With r2SCAN, we obtain for CaAu2Sb (Pmmm) a volume of 23.3 Å³/atom.
With r2SCAN with spin–orbit coupling, we obtain for n-type carriers in PbC4NH5S2 (P-1) a Seebeck coefficient at 600 K (doping 1e+18 per cm³) of -714 μV/K, a Seebeck coefficient at 600 K (doping 1e+19 per cm³) of -516 μV/K, a Seebeck coefficient at 600 K (doping 1e+20 per cm³) of -318 μV/K and a Seebeck coefficient at 600 K (doping 1e+21 per cm³) of -123 μV/K.
With r2SCAN, we obtain for Y3AlO6 (Pnnm) a density of 5.64 g/cm³, an energy above competing phases of 129 meV/atom and a cohesive energy of 6.93 eV/atom.
Calculations on Sc3PdCu2Al3 (P-62m) with r2SCAN yield a volume of 16.9 Å³/atom.
Calculations on MgCdInCl5 (C2/c) with r2SCAN+rVV10 yield an energy above hull of 68 meV/atom, a cohesive energy of 3.11 eV/atom and a density of 3.36 g/cm³.
Calculations on Ni3In (P63/mmc) (at 600 K) with r2SCAN (remark: metallic, and in good metals electrons carry most of the heat; the lattice part leaves out scattering by electrons, so may be too high) yield a lattice thermal conductivity of 2.5 W/(m K), an isotopically pure lattice thermal conductivity of 2.6 W/(m K), a lattice thermal conductivity in 100 nm grains of 2.2 W/(m K), a lattice thermal diffusivity of 0.79 mm²/s, an isochoric heat capacity of 3.21 MJ/(m³ K) and a heat capacity weighted anharmonic linewidth percent of frequency of 3.8.
Calculations on the WTeS/MoSi2N4 vdW heterojunction with r2SCAN+rVV10 yield a binding energy of 19.74 meV/Å², a spacing of 3.242 Å and an interface dipole of 0.151 eV.
Calculations on Na6VBr8 (Fm-3m) with r2SCAN+U+rVV10 yield a net magnetic moment of 0.20 μB/atom.
Calculations on Mg4Pt5In (P4/mmm) with r2SCAN yield an electrons per atom (filled shells, Pt 5d) of 9.3, a band centre from the Fermi level (filled shells, Pt 5d) of -3.42 eV, an electrons per atom (filled shells, In 5s) of 1.0, a band centre from the Fermi level (filled shells, In 5s) of -7.30 eV, an electrons per atom (filled shells, In 5p) of 2.3 and a band centre from the Fermi level (filled shells, In 5p) of -4.79 eV.
With r2SCAN+rVV10, we obtain for C18H30CdN4O6S2 (P-1) an elastic constant (C45) of -0.3 GPa, an elastic constant (C46) of -0.6 GPa and an elastic constant (C56) of 0.6 GPa.
Measurements on CdTiO3 (R-3) find a formation enthalpy of -1231 kJ/mol (298 K, Barin's thermochemical tables). Calculations on CdTiO3 (R3c) with r2SCANh yield a formation energy of -2.54 eV/atom.
Calculations on SrIrPdGa2 (I-4m2) with r2SCAN yield a width of hyperbolic range of 0.00 eV and a mean interband ε2 from 800 to 2500 nm of 29.
With r2SCAN+rVV10, we obtain for PaHBr6 (P-1) a hole mass (at 31° from a) of 1.8 m_e, a hole mass (at 12° from [101]) of 4.0 m_e and a hole mass (at 24° from b) of 40 m_e.
Calculations on Hf2Pt3Mn3 (Pmmm) with r2SCAN yield a volume of 15.7 Å³/atom.
Calculations on CaCrBr6 (R-3) with r2SCAN+rVV10 yield a density of states within about 0.2 eV of the Fermi level of 0.587 states/eV per atom, a spin polarisation near the Fermi level of 83.09 % and a largest spin moment on one atom of 2.802 μB.
Calculations on h-BN (P63/mmc) (at 600 K) with r2SCAN+rVV10 yield a cubic forces at classical thermal displacements percent of harmonic of 13, a four phonon percent of heat carrying phonons scattering of 15 and a tunnelling percent of conductivity of 0.00.
Calculations on SrZrCu2Zn2 (P-3m1) (on the lattice of SrZrPt2Zn2) with HSE06 yield a calculated band gap of 0.00 eV.
With HSE06 with spin–orbit coupling, we obtain for p-type transport in ordered Hf0.875Zr0.125O2 (I-4m2) a Seebeck coefficient at 900 K (doping 1e+18 per cm³) of 892 μV/K, a Seebeck coefficient at 900 K (doping 1e+19 per cm³) of 694 μV/K, a Seebeck coefficient at 900 K (doping 1e+20 per cm³) of 496 μV/K and a Seebeck coefficient at 900 K (doping 1e+21 per cm³) of 299 μV/K.
With r2SCAN, we obtain for Cu2ZnSiS4 (Pmn21) a rms displacement along one axis (Zn, 0 K) of 4.8 pm and a rms displacement along one axis (Zn, 300 K) of 10.3 pm.
Calculations on Al2TaC2 (C2/c) with PBEsol yield a bulk modulus of 179 GPa.
Calculations on SnHPO3 (Cc) with r2SCAN+rVV10 yield an elastic constant (C11) of 81.1 GPa, an elastic constant (C12) of 13.5 GPa, an elastic constant (C13) of 14.7 GPa, an elastic constant (C22) of 38.7 GPa, an elastic constant (C23) of 8.8 GPa and an elastic constant (C33) of 43.0 GPa.
Calculations on FePd5Zn4 (P4/mmm) with r2SCAN yield a volume of 13.9 Å³/atom.
Calculations on p-type transport in Sc3IrC4 (C2/m) with r2SCAN with spin–orbit coupling (remark: The undoped crystal's own electrons and holes change the coefficient by 10 μV/K or more up to 10²¹ per cm³ at 300 K, up to 10²¹ at 600 K and up to 10²¹ at 900 K, and the second set's often at heavier doping and lower temperature too. Those values hang on the overlap, and on giving electrons and holes the same relaxation time. r2SCAN can close a real gap) yield a Seebeck coefficient at 600 K (doping 1e+18 per cm³) of 20 μV/K, a Seebeck coefficient at 600 K (doping 1e+19 per cm³) of 21 μV/K, a Seebeck coefficient at 600 K (doping 1e+20 per cm³) of 23 μV/K and a Seebeck coefficient at 600 K (doping 1e+21 per cm³) of 38 μV/K.
Calculations on Ho2ZrS5 (Pnma) with r2SCAN yield an electrons per atom (filled shells, Ho 5d) of 1.8, an electrons per atom (filled shells, Zr 4d) of 2.6, an electrons per atom (filled shells, S 3p) of 4.7 and a band centre from the valence band top (filled shells, S 3p) of -2.57 eV.